Calculated properties

Compound & Space group & Case & Functional & Remark & Result & observed \\
\hline
FeZnRbCs$_{5}$O$_{5}$ & Cm & - & r2SCAN+U shifted to the HSE06 gap & - & calculated absorption onset relative to the band gap 0.69 eV; photon energy at which the direct absorption coefficient reaches 10 μm⁻¹ 3.61 eV; α$_{direct}$ at λ = 589 nm 0.00 per μm; ideal PCE at 0.5 μm absorber thickness (direct transitions only) 4.7 % & - \\
WMo3S6Te2 & P3m1 & +2.4% biaxial strain in the (0001) plane & HSE06 & - & calculated E$_{gap}$ 0.44 eV & - \\
BiScS3 & P21/m & S vacancy, site 2e at 0.73 0.25 0.97, in the growth that favours it most & r2SCAN+rVV10 with HSE06 band edges & further charges may be stable & defect formation energy of the +2 charge state for E$_{F}$ at the valence band edge -0.56 eV; defect formation energy of the +1 charge state for E$_{F}$ at the valence band edge 0.23 eV; defect formation energy of the 0 charge state for E$_{F}$ at the valence band edge 0.80 eV & - \\
Sn$_{4}$Rh$_{4}$CoFeTi$_{4}$ & P-42m & j: 0.65, double counting: fixed, bands: r2scan, kelvin: 600 & r2SCAN+DMFT at 600 K with J = 0.65 eV and a fixed double counting, paramagnetic & - & energy gap from paramagnetic DMFT 0.0 eV; maximum persistent local moment μ$_{loc}$ (one Cartesian component, paramagnetic DMFT) 0.75 μB; largest instantaneous local magnetic moment along one axis from DMFT 1.63 μB & - \\
C34H28N4 & C2/m & - & HSE06 & - & calculated minimum direct band gap 1.60 eV; calculated band gap with SOC 1.60 eV & - \\
La$_{6}$CoO$_{12}$ (lanthanum cobalt oxide) & R-3 & - & PBEsol & - & atomic volume 15.2 Å³ per atom & - \\
Nb-Ni-Ru-Sn compound Nb$_{2}$NiRuSn$_{2}$ & I-42d & - & HSE06 with spin–orbit coupling & - & undoped Seebeck coefficient at 600 K -70 μV K⁻¹; undoped Seebeck coefficient at 900 K -99 μV K⁻¹ & - \\
InAlSe$_{2}$ (indium aluminum selenide) & C2/c & - & HSE06 & - & average nearest-neighbor distance around Al (CN = 4) 2.402 angstrom & - \\
Cu3Ti4O12 & Immm & - & r2SCAN+U & - & bulk elastic modulus 225 GPa & - \\
Ca$_{2}$BiTaO$_{6}$ (calcium bismuth tantalum oxide) & P2$_{1}$/m & - & r2SCAN & - & V$_{zz}$ at the Bi nucleus -39.5 ×10²¹ V/m²; η$_{Q}$(Bi) 0.29; absolute value of eQV_zz/h at the bismuth nucleus 403 MHz; maximum bismuth nuclear quadrupole resonance (NQR) frequency 66.7 MHz; V$_{zz}$ at the Ta nucleus 34.0 ×10²¹ V/m²; η$_{Q}$(Ta) 0.10 & - \\
La$_{12}$Mn$_{5}$C$_{15}$ (lanthanum manganese carbide) & P-62m & - & r2SCAN & - & d ln M/d ln V 2.37; modulus of hydrostatic compression 96.5 GPa & - \\
C & Fd-3m & Al on C's site next to P on C's site & r2SCAN & - & pairing energy (energy released on pairing) for Al$_\text{C}^{+}$ + P$_\text{C}^{+}$ -> (Al$_\text{C}$-P$_\text{C}$)$^{2+}$ -0.94 eV; pairing energy (energy released on pairing) for Al$_\text{C}^{0}$ + P$_\text{C}^{+}$ -> (Al$_\text{C}$-P$_\text{C}$)$^{+}$ -0.87 eV; pairing energy (energy released on pairing) for Al$_\text{C}^{-}$ + P$_\text{C}^{+}$ -> (Al$_\text{C}$-P$_\text{C}$)$^{0}$ -0.65 eV & - \\
ZnSnO3 & - & sheet, two layers, parallel, O over a deeper O & LDA & - & bilayer E$_{bind}$ per unit area 0.643 J m-2 & - \\
V$_{2}$AtCl$_{5}$ & Pm & - & r2SCAN+U+rVV10 & - & effective mass of electrons 10.00 m_0 & - \\
hcp holmium & - & - & LAK & 4f moments left out & total magnetic moment per atom 0.67 μB per atom & saturation moment per atom = 10.34 μB (low-temperature saturation magnetization) \\
Ba$_{2}$HfZrP$_{4}$ (barium hafnium zirconium phosphide) & P2/m & - & HSE06 & - & calculated E$_{gap}$ 0.00 eV & - \\
Sr-Pt-Sn compound Sr$_{3}$PtSn$_{3}$ & C2/m & - & r2SCAN & - & density of states at the Fermi level with spin-orbit coupling 0.33 per eV per atom & - \\
W-Co-Pt compound WCoPt & Imm2 & uniaxial strain ε = +1% along [010] & r2SCAN & - & calculated E$_{gap}$ 0.00 eV & - \\
TiRuRhGa & F-43m & electrons & HSE06 with spin–orbit coupling & - & Seebeck coefficient (1e+18 cm⁻³ doping, 900 K) 17 μV K⁻¹; Seebeck coefficient (1e+19 cm⁻³ doping, 900 K) 6 μV K⁻¹; Seebeck coefficient (1e+20 cm⁻³ doping, 900 K) -97 μV K⁻¹; Seebeck coefficient (1e+21 cm⁻³ doping, 900 K) -143 μV K⁻¹ & - \\
Rb$_{2}$Tm$_{2}$PuS$_{6}$ (rubidium thulium plutonium sulfide) & C2/m & - & r2SCAN+rVV10 shifted to the HSE06 gap & 4f levels left out & calculated absorption onset relative to the band gap 0.10 eV; photon energy at which the direct absorption coefficient reaches 10 μm⁻¹ 3.17 eV; α$_{direct}$ at λ = 589 nm 0.00 per μm; ideal PCE at 0.5 μm absorber thickness (direct transitions only) 12.9 % & - \\
Ag$_{2}$MnSnS$_{4}$ (silver manganese tin sulfide) & I-4 & - & PBEsol & - & calculated max. energy gap near E$_{F}$ 0.389 eV; calculated electronic gap between occupied and empty levels 0.389 eV & Ag2MnSnS4 (monoclinic): band gap = 2.0 eV \\
KAlB$_{14}$ (potassium aluminum boride) & Imma & - & r2SCAN & - & atomic volume 8.1 Å³ per atom & - \\
P21/c NdS2(100) on P63/mmc MoSe2(0001) & - & - & r2SCAN+rVV10 & - & work of interfacial separation 0.317 J m-2; smallest cross-interface atomic separation 3.56 angstrom; interface dipole potential 0.00571 eV & - \\
Li2RuO4 & P4122 & - & r2SCAN & - & V$_{zz}$ at the Ru nucleus -9.06 ×10²¹ V/m²; η$_{Q}$(Ru) 0.46; absolute value of eQV_zz/h at the ruthenium nucleus 101 MHz; maximum ruthenium nuclear quadrupole resonance (NQR) frequency 29.1 MHz & - \\
Ag$_{2}$VO$_{6}$As & P-1 & - & r2SCAN & - & splitting of the top two valence bands 0.03 eV & - \\
HfF4 & P42/m & - & r2SCAN & - & mean on-site interatomic force constant (IFC) for Hf 440 N/m; mean on-site interatomic force constant (IFC) for F 148 N/m & - \\
Ca-In-Bi compound CaIn$_{2}$Bi & P4/mmm & - & LAK & doubtful & Fermi velocity averaged over the Fermi surface 7.676 10⁵ m/s & - \\
La$_{2}$Au$_{4}$Ga$_{3}$Sb (lanthanum gold gallium antimonide) & P-4m2 & - & r2SCAN & - & imaginary part of the dielectric constant due to interband transitions at 0.5 eV 80; imaginary part of the dielectric constant due to interband transitions at 0.75 eV 36; imaginary part of the dielectric constant due to interband transitions at 1 eV 27; imaginary part of the dielectric constant due to interband transitions at 1.25 eV 20; imaginary part of the dielectric constant due to interband transitions at 1.5 eV 18; imaginary part of the dielectric constant due to interband transitions at 2 eV 18 & - \\
Ga$_{8}$N$_{3}$P$_{3}$Sb$_{2}$ & Cm & Fe incorporated on the Ga sublattice (site 3 of 8), 6.25% Fe substitution & r2SCAN & - & unit cell dimension a 24.60 angstrom; unit-cell parameter b 3.633 angstrom; cell parameter along the c axis 6.996 angstrom; mean dopant–neighbour distance over the 2 closest atoms 1.994 angstrom; lattice volume change on a per-atom basis -2.413 % & - \\
silver indium sulfide (110) on an aluminum arsenide (110) substrate & - & - & r2SCAN+rVV10 & not checked against measurements & valence-band edge of the film above that of the substrate -0.38 eV; conduction-band edge of the film above that of the substrate -1.27 eV & - \\
morinite (NaCa$_{2}$Al$_{2}$(PO$_{4}$)$_{2}$(OH)F$_{4}$·2H$_{2}$O) & - & - & r2SCAN & - & root mean square displacement (RMSD) of F along the crystallographic a axis at 298 K 0.103 angstrom; rms displacement of F along the b axis at 298 K 0.088 angstrom; square root of the c-axis mean-square displacement (MSD) of F at 298 K 0.095 angstrom & - \\
amorphous In58Ga24Mg18 oxide & - & - & r2SCAN+rVV10 & a learned potential made the glass & electronic dielectric constant 4.06; static dielectric constant 15.0 & - \\